First-principles data

PBEsol predicts that the point defect Se$_{\mathrm{S}}$ in Zr$_2$CS MAX phase (site fraction 1/8) has an average DOS within approximately ±0.4 eV of the Fermi level of 0.219 states/eV per atom. PBEsol gives cubic ZnAgMg$_2$ [Fm-3m] an average DOS within approximately ±0.4 eV of the Fermi level of 0.282 states/eV per atom. MS2 predicts that WAu [Pm-3m] has an average DOS within approximately ±0.4 eV of the Fermi level of 1.108 states/eV per atom. PBE gives the neutral point defect N$_{\mathrm{i}}$ in trigonal Mo$_3$WN$_4$ [P-3m1] (calculated in a cell of 32 atoms) an average DOS within approximately ±0.4 eV of the Fermi level of 0.392 states/eV per atom. r2SCAN predicts that a neutral Si vacancy (site 2 of 4) in ZrTi3Si4 [Pm] (32-atom cell) has an average DOS within approximately ±0.4 eV of the Fermi level of 0.511 states/eV per atom. PBEsol gives Sb substituting for Si in WSiC2 [R3m] (1 in 7) an average DOS within approximately ±0.4 eV of the Fermi level of 0.435 states/eV per atom. PBEsol predicts that ZrTi7N8 [P2/m] (+2.4% uniaxial strain along [001]) has an average DOS within approximately ±0.4 eV of the Fermi level of 0.401 states/eV per atom, an energy relative to the unstrained structure of 7.002 meV per atom and a stress along the uniaxial loading direction (positive for tension) of 9.935 GPa. SCAN predicts that the point defect Si$_{\mathrm{Sb}}$ in tetragonal Cu$_3$SbSe$_4$ [I-42m] (site fraction 1/4) has an average DOS within approximately ±0.4 eV of the Fermi level of 0.379 states/eV per atom. PBEsol predicts that L12 AuPd$_3$ (remark: doubtful) has an average DOS within approximately ±0.4 eV of the Fermi level of 1.363 states/eV per atom. Experimentally, Ti (P63/mmc) has a plasma energy of 2.52 eV (Drude fit by eye to infrared optical constants). PBE gives cubic Ti [Fm-3m] an average DOS within approximately ±0.4 eV of the Fermi level of 1.700 states/eV per atom, a ħω_p (directional average) of 5.779 eV and a ρ × λ (directional average) of 5.479 10⁻¹⁶ Ω m². r2SCAN predicts that tetragonal PdIr [P4/mmm] has an average DOS within approximately ±0.4 eV of the Fermi level of 1.240 states/eV per atom and a ΔH$_{mix}$ from the Fm-3m end members Pd and Ir of 188.4 meV per atom. Measurements on unstrained Co2SiO4 (olivine, Pnma) find an ordered moment of 3.3 μB (for Co, neutron diffraction). PBE predicts that cubic Co$_2$SiO$_4$ [Fd-3m] (ε$_{biax}$ = +1% in the (001) plane) has an average DOS within approximately ±0.4 eV of the Fermi level of 0.602 states/eV per atom, a spin polarisation in the vicinity of the Fermi level of -98.05 %, a maximum local spin moment of 2.594 Bohr magnetons, an energy relative to the unstrained structure of 1.717 meV per atom and a direction-averaged in-plane stress σ$_{ip}$ (positive for tension) of 2.955 GPa. r2SCAN predicts that CsCl-type LaZn [Pm-3m] has an average DOS within approximately ±0.4 eV of the Fermi level of 0.928 states/eV per atom. r2SCAN predicts that ZrNb3Si2C6 [P3m1] has an average DOS within approximately ±0.4 eV of the Fermi level of 0.261 states/eV per atom. LDA gives cubic AuMgSb [F-43m] (remark: doubtful) an average DOS within approximately ±0.4 eV of the Fermi level of 0.168 states/eV per atom. LAK gives the point defect As$_{\mathrm{Ge}}$ in L12 Fe$_3$Ge (25% As substitution) an average DOS within approximately ±0.4 eV of the Fermi level of 0.372 states/eV per atom, a spin polarisation in the vicinity of the Fermi level of -6.63 %, a total spin moment per cell of 32 Bohr magnetons and a maximum local spin moment of 2.751 Bohr magnetons. rSCAN gives Hf3Ta3Ti2 [Pmma] (2 + 2 superlattice) an average DOS within approximately ±0.4 eV of the Fermi level of 1.606 states/eV per atom. As measured, Li (Im-3m) has a shear modulus of 4.24 GPa, a Young's modulus of 11.47 GPa, a C11 of 13.5 GPa (bcc, 298 K), a C12 of 11.2 GPa (298 K, EBSD-coupled nanoindentation) and a C44 of 9.6 GPa (single crystal). PBEsol gives body-centered cubic Li an average DOS within approximately ±0.4 eV of the Fermi level of 0.491 states/eV per atom, a G$_{Hill}$ of 4.15 GPa, an E$_{Hill}$ of 11.34 GPa, an elastic modulus C$_{11}$ of 14.80 GPa, an elastic modulus C$_{12}$ of 13.54 GPa and an elastic modulus C$_{44}$ of 11.02 GPa. optB88-vdW gives Sn substituting for Hf in HfZrTiN3 [P3m1] (1 in 4) an average DOS within approximately ±0.4 eV of the Fermi level of 0.359 states/eV per atom. PBEsol predicts that cubic TaHf$_3$C$_4$ [Pm-3m] (remark: doubtful) has an average DOS within approximately ±0.4 eV of the Fermi level of 0.199 states/eV per atom. SCAN predicts that CaCu5-type Cu$_5$La has an average DOS within approximately ±0.4 eV of the Fermi level of 0.582 states/eV per atom. AM05 gives β-W-type InNb$_3$ an average DOS within approximately ±0.4 eV of the Fermi level of 1.358 states/eV per atom. LDA gives trigonal Zn$_2$TlY$_3$ [P-3m1] an average DOS within approximately ±0.4 eV of the Fermi level of 0.802 states/eV per atom and an YTl–YZn mixing energy (Pm-3m endmembers as reference) of 9.288 meV per atom. PW91 predicts that cubic Fe [Fm-3m] (remark: doubtful) has an average DOS within approximately ±0.4 eV of the Fermi level of 1.630 states/eV per atom.